DFT results

Au6SrZn (P4/mmm); r2SCAN; ratio of absorption cross-section to particle volume for a small sphere suspended in water at wavelengths of 400 to 700 nm: 31 μm²/μm³; ratio of absorption cross-section to particle volume for a small sphere suspended in water at wavelengths of 700 to 1350 nm: 3.5 μm²/μm³
CuInMgPd (F-43m); r2SCAN; DOS at the Fermi level: 0.29 per eV per atom
In (101)–Zr-terminated SrZrO3 (101) interface; r²SCAN+rVV10; interface distance d_int: 2.43 Å
TiNi2Cu2 (Immm); r2SCAN; mean Bader effective charge Q_B of Ti: 1.40 e; mean Bader effective charge Q_B of Ni: -0.63 e; mean Bader effective charge Q_B of Cu: -0.07 e
Ru7W (P-6m2); r2SCAN; compression modulus: 336 GPa
Ba2InNbO6 (P4/mmm); r2SCAN; energy above the convex hull: 64 meV/atom; cohesive energy: 5.84 eV per atom; ρ_calc: 6.64 g/cm³
Ga5PSb4 (Cm); PET-OMAD-S (machine-learned potential); formation energy: -0.2 eV per atom
Br2I2Zr (C2/c); M11; calculated maximum bandgap in the neighbourhood of the Fermi energy: 7.771 eV; calculated E_gap (HOMO-LUMO): 7.771 eV
C4Mo2SiTi (P3m1); r2SCAN; lowest optical-branch frequency at the BZ center (negative for an imaginary mode): 114.2 cm-1
Ir3Si2Sr (Imma); r2SCAN; real part of the dielectric function at 633 nm: -0.55; imaginary part of the dielectric function at 633 nm: 11
Cu3Gd3Sb4 (I-43d); r2SCAN (remark: without LO-TO splitting); top zone-centre optical mode: 198 cm-1
rhombohedral BaO3Ti, -1.6% biaxial strain in the (11-20) plane; r2SCAN; lowest optical-branch frequency at the BZ center (negative for an imaginary mode): 147.8 cm-1; orientationally averaged electronic relative permittivity ε_r,∞: 5.477; n_∞ (orientational average): 2.340; vs measured: unstrained BaO3Ti (P4mm): electronic permittivity = 5.76 (approximate, square of visible refractive index 2.4), refractive index = 2.39 (single crystal, wavelength not explicitly stated)
BrCN (Pmmn), at 8 GPa; LDA (remark: without LO-TO splitting); top zone-centre optical mode: 2213 cm-1; vs measured: BrCN (Pmmn) at ambient pressure: highest zone-centre phonon = 2190 cm⁻¹ (polycrystal, 78 K, Raman)
Ba3Mg2O14Si4Sr (Cm); r2SCAN; vibrational free energy F_vib at T = 50 K: 78 meV/atom; vibrational free energy F_vib at T = 100 K: 76 meV/atom; vibrational free energy F_vib at T = 200 K: 66 meV/atom; vibrational free energy F_vib at T = 298 K: 50 meV/atom; vibrational free energy F_vib at T = 600 K: -35 meV/atom; vibrational free energy F_vib at T = 1000 K: -200 meV/atom
O9S2Ta2 (P21/c); r2SCAN; electron effective mass m_e* at 3° from a: 3.7 m_e; electron effective mass along b: 4.9 m_e; m_e* at 3° from the ab-plane normal: 11 m_e
Ti2MnNiPt2Al2 (P-4m2); r2SCAN; formation energy: -0.8 eV per atom
Br8H2NpTl (P-1); r²SCAN+rVV10; ΔE to next VB (same spin): 0.12 eV
GaLa3Pt8 (R3m); r2SCAN; ρ × λ (worst axis): 21.6 ×10⁻¹⁶ Ω m²
Mg6O8Ti (Fm-3m), -1% uniaxial strain along [001]; r2SCAN; volume: 10 A^3/atom
NaPuF5 (P-1); r2SCAN; formation energy: -3.6 eV per atom
CaMnSb2 (P4/nmm), (101) surface, 7.9 Å film; PBEsol+SOC (remark: not the ground state); DOS within ~0.2 eV of E_F: 0.579 states/eV per atom; largest single-site spin moment (m_max): 2.453 Bohr magnetons; max. abs. orbital moment on a single atom: 0.029 Bohr magnetons
Al3AsP2 (P-4m2); r2SCAN; lowest optical-branch frequency at the BZ center (negative for an imaginary mode): 81.47 cm-1; mean phonon thermal conductivity κ_ph at a temperature of 300 K: 49.24 W/(m·K); κ_L (⊥ c, 300 K): 58.99 W/(m·K); lattice thermal conductivity κ_L along c at 300 K: 29.76 W/(m·K); orientation-averaged phonon thermal conductivity at 300 K for isotopically pure material: 49.24 W/(m·K)
DyWO4Cl (C2/m); r2SCAN (remark: without LO-TO splitting); top zone-centre optical mode: 1003 cm-1
tellurantimony (Sb2Te3); HSE06; calculated min. direct gap: 0.43 eV